Simulation summary

Formula	Space group	System	Method	Remark	Result	experiment
YMnNiSi2	I-4m2	-	r²SCAN	-	T$_{MF}$ 469 K; Θ$_{CW}$ 469 K; width of the magnon spectrum 117 meV	-
Mg$_{2}$Rh	I4/mmm	-	r²SCAN	without LO-TO splitting	highest Γ-point phonon frequency 336 cm⁻¹	-
amorphous Zr oxynitride with 45% N	-	-	r2SCAN+rVV10	a learned potential made the glass	electronic dielectric constant 6.47; static permittivity ε$_{s}$ 31.0	-
SrCaRh2N2	P-4m2	-	r²SCAN	-	wavelength of the reflectance dip 530 nm; reflectivity at the dip 40 %	-
LaMg$_{9}$Ag$_{2}$	I4$_{1}$/amd	-	r²SCAN	-	imaginary part of the interband dielectric function at 0.5 eV 100; imaginary part of the interband dielectric function at 0.75 eV 75; imaginary part of the interband dielectric function at 1 eV 57; imaginary part of the interband dielectric function at 1.25 eV 43; imaginary part of the interband dielectric function at 1.5 eV 37; imaginary part of the interband dielectric function at 2 eV 15	-
C$_{15}$H$_{10}$ClNO$_{2}$	P$\bar{1}$	-	r2SCAN+rVV10 shifted to the HSE06 gap	-	calculated optical absorption onset relative to E$_{g}$ 0.01 eV; optical absorption edge at 10 μm⁻¹ (direct transitions only) 3.77 eV; direct absorption coefficient at 589 nm 0.00 per μm; ideal solar cell efficiency for a 0.5 μm thick absorber with direct absorption only 10.1 %	-
Mo2Ag2Cu	I4mm	-	r²SCAN	-	softest optical mode frequency at q = 0 (negative if unstable) 78.09 cm⁻¹	-
Ta3Mn2Fe	P4/mmm	-	r²SCAN	-	unscreened Drude plasma energy 3.99 eV; smallest principal value of unscreened ħω_p 3.89 eV; lowest plasmon frequency 22.23 eV; solar absorptance of an opaque sample 44 %; daylight transmittance of a 10 nm film 12 %; width of the hyperbolic frequency range 0.00 eV	-
AlOCl	Pmmn	-	optB88-vdW	-	ΔE$_{f}$ -2.7 eV/atom	formation enthalpy -794.8 kJ/mol, or -2.746 eV/atom (powder, 298 K, solution calorimetry)
Ba3Th3Ni2Zn4Si6	C2/m	-	r²SCAN	-	shear modulus 45 GPa; Young's modulus 112 GPa	-
InGa3P4	P3m1	-	MS2	doubtful: it includes the strain energy of another functional's geometry	ΔE$_{f}$ -0.3 eV/atom	-
Y2Ag3BiSe6	C2/m	-	r²SCAN	-	incompressibility 61 GPa	-
filled skutterudite SrFe$_{4}$P$_{12}$	-	-	r²SCAN	-	shortest Fe–P bond length 2.26 Å; shortest Sr–P bond length 3.01 Å	-
Cd2P3Cl	C2/c	at 300 K	r²SCAN	-	frequency at 50% cumulative lattice thermal conductivity 34 cm⁻¹; frequency at 90% cumulative lattice thermal conductivity 156 cm⁻¹	-
ThSbSe	P4/nmm	-	r2SCAN+rVV10	-	elastic modulus c$_{11}$ 126 GPa; elastic modulus c$_{12}$ 80.1 GPa; elastic modulus c$_{13}$ 53.1 GPa; elastic modulus c$_{33}$ 160 GPa; elastic modulus c$_{44}$ 39.8 GPa; elastic modulus c$_{66}$ 61.1 GPa	-
Ti5In	P-62m	-	r²SCAN	-	ω$_{p}$ 2.54 eV; Fermi-surface rms average of v$_{F}$ 2.44 ×10⁵ m/s; figure of merit ρ$_{0λ}$ 19.3 ×10⁻¹⁶ Ω m²; ω$_{p}$,min 2.33 eV; max. plasma freq. 2.92 eV; resistivity × MFP along the best axis 15.9 ×10⁻¹⁶ Ω m²	-